{"formula": "Ca3 Cr2 O12 Si3", "sg": "No. 230", "xc": "DFT-PBE", "spin moment of chromium [μ_B]": 2.40}
{"formula": "spinel cadmium chromium sulfide", "sg": "No. 227", "xc": "HSEsol", "spin moment of chromium [μ_B]": 2.84, "lab value": "ordered moment 3 μB (normal cubic spinel, single crystal, for Cr, 2 K, SQUID magnetometry)"}
{"formula": "L12 CrPt3", "xc": "revPBE", "spin moment of chromium [μ_B]": 2.82, "spin moment of platinum [μ_B]": 0.07, "lab value": "ordered moment 2.88 μB (for Cr, polarized neutron diffraction), ordered moment 0.27 μB (Cu3Au (L1_2) type, for Pt, 298 K, antiparallel to Cr moment, neutron diffraction)"}
{"formula": "chromium gallium carbide (Cr2GaC)", "sg": "No. 194", "xc": "BEEF-vdW", "spin moment of chromium [μ_B]": 0.88}
{"formula": "orthorhombic samarium chromite", "xc": "MS2", "remark": "4f moments left out", "spin moment of chromium [μ_B]": 2.29}
{"formula": "1T-chromium ditelluride", "xc": "DFT-PBE", "spin moment of chromium [μ_B]": 2.70}
{"formula": "chromium trifluoride (CrF3)", "sg": "No. 167", "xc": "DFT (r2SCAN)", "spin moment of chromium [μ_B]": 2.38, "lab value": "ordered moment 3 μB (rhombohedral VF3 type, for Cr, neutron diffraction)"}
{"formula": "Cr2GeC MAX phase", "sg": "P63/mmc", "xc": "r2SCAN+D3", "spin moment of chromium [μ_B]": 1.79}